Simulation summary

trigonal Ga$_4$Si$_2$As$_2$TeSe$_3$ in P3m1, trigonal | HSE06 | computed least direct gap 1.49 eV
tetragonal Ga$_2$Ir$_2$Gd in I4/mmm, tetragonal, [001] axis strained by +2%, remaining dimensions unchanged | HSE06 | computed band gap 0.00 eV
hexagonal NbNaO$_2$ in P6$_3$/mmc, hexagonal | r²SCAN + SOC | undoped carriers of each sign (900 K) 6e+15 per cm³
hexagonal ScCaB$_4$ in P6/mmm, hexagonal | r2SCAN | resistivity times mean free path, ρλ (along c) 149.3 10⁻¹⁶ Ω m²
β-molybdenum diboride | r2SCAN | electron phonon coupling lambda 0.40 | three lowest branches share of lambda 44 % | superconducting temperature 0.64 K | superconducting temperature anisotropic 0.86 K | superconducting temperature by McMillan's formula 0.74 K | superconducting temperature by Allen and Dynes formula 0.75 K
triclinic Bi$_7$La$_2$O$_{14}$ in P1, triclinic | r²SCAN+rVV10 | bulk modulus 43 GPa
LiAgCl2 in I-42d | r2SCAN | energy of formation -1.33 eV/atom
monoclinic InZnYTe$_3$ in P2$_1$/m, monoclinic | r²SCAN+rVV10 | energy above hull 59 meV/atom | cohesive energy 3.59 eV/atom | density 5.60 g/cm³ | formation energy with spin-orbit coupling -0.885 eV/atom
post-perovskite magnesium metasilicate | PET-OMAD-S (machine-learned potential) | volume 8.2 Å³/atom; vs measured: MgSiO3 (Pbca): volume 10.42 Å³/atom (diffraction)
orthorhombic CrCa$_2$SrF$_8$ in Pmmm, orthorhombic | r²SCAN + SOC | orbital moments (spins along a, Cr) -0.044 μB
monoclinic AlGa$_2$InN$_2$As$_2$ in Cm, monoclinic | HSE06 | density of states within about 0.2 eV of the Fermi level 0.031 states/eV per atom
hexagonal BaGeTeO$_6$ in P$\bar{6}$c2, hexagonal, point defect K$_{\mathrm{Ba}}$, under the most favorable growth conditions for the defect | r²SCAN with HSE06 band edges | formation energy with Fermi level at valence band top (charge 0) 1.91 eV | formation energy with Fermi level at valence band top (charge -1) 3.07 eV
V5W4Mo in P4/mmm | r2SCAN | electrons per atom (filled shells, V 3d) 3.9 | band centre from the Fermi level (filled shells, V 3d) -1.60 eV | electrons per atom (filled shells, W 5d) 5.0 | band centre from the Fermi level (filled shells, W 5d) -2.18 eV | electrons per atom (filled shells, Mo 4d) 5.4 | band centre from the Fermi level (filled shells, Mo 4d) -2.09 eV
monoclinic NH$_4$Gd(C$_2$O$_4$)$_2$·H$_2$O in P2/c, monoclinic | r²SCAN+rVV10 | bulk over shear modulus 2.07 | longitudinal sound speed 4.16 km/s | transverse sound speed 2.25 km/s | mean sound speed 2.52 km/s | Debye temperature 343 K | minimum lattice thermal conductivity 1.0 W/(m K)
hexagonal AuScGe(0001) in P6$_3$mc, hexagonal, Sc termination above Ge | r2SCAN | work function 3.29 eV
triclinic Co$_2$MnV$_3$P$_6$O$_{24}$ in P1, triclinic | HSE06 | sizes of the largest moments within atomic spheres (Mn) 3.29 μB | sizes of the largest moments within atomic spheres (Co) 2.69 μB | sizes of the largest moments within atomic spheres (V) 1.50 μB
tetragonal IrNi$_2$Nb in P4/mmm, tetragonal | r2SCAN | electrons per atom (filled shells, Nb 4d) 4.2 | band centre from the Fermi level (filled shells, Nb 4d) -4.07 eV | electrons per atom (filled shells, Ni 3d) 8.8 | band centre from the Fermi level (filled shells, Ni 3d) -2.52 eV | electrons per atom (filled shells, Ir 5d) 8.0 | band centre from the Fermi level (filled shells, Ir 5d) -4.01 eV
1L InSe on a Sb (01$\bar{1}$2) electrode | r²SCAN+rVV10 | unrelaxed work of separation 0.283 J/m² | spacing 3.41 Å | work function of the contact 4.24 eV | change of vacuum level on adding the sheet 0.140 eV
YZr2Zn6 in P6/mmm | r2SCAN | interband ε2 (0.5 eV) 69 | interband ε2 (0.75 eV) 24 | interband ε2 (1 eV) 21 | interband ε2 (1.25 eV) 23 | interband ε2 (1.5 eV) 24 | interband ε2 (2 eV) 13
orthorhombic VTi$_3$N$_4$ in Cmmm, orthorhombic | r2SCAN | mean Bader basin volume (Ti) 7.6 Å³ | mean Bader basin volume (V) 8.1 Å³ | mean Bader basin volume (N) 11.1 Å³
MgGeO3 in Pbca, Al on Mg's site, site 8c at 0.15 0.12 0.16, in the growth that favours it most | r²SCAN with HSE06 band edges (remark: further charges may be stable) | formation energy with Fermi level at valence band top (charge +1) -3.03 eV
trigonal AGS in P3m1, trigonal, uniaxial strain ε = -1.5% along [11$\bar{2}$0] | HSE06 | volume 19.8 Å³/atom; vs measured: unstrained AgGaS2 (I-42d): volume 21.15 Å³/atom (diffraction)
monoclinic Fe$_3$(SO$_4$)$_4$·2H$_2$O in P2$_1$/c, monoclinic | r²SCAN+U | Curie Weiss temperature -55 K
Ti4Mo in I4/m, (110) surface, 10.1 Å film | PBEsol | work function 3.57 eV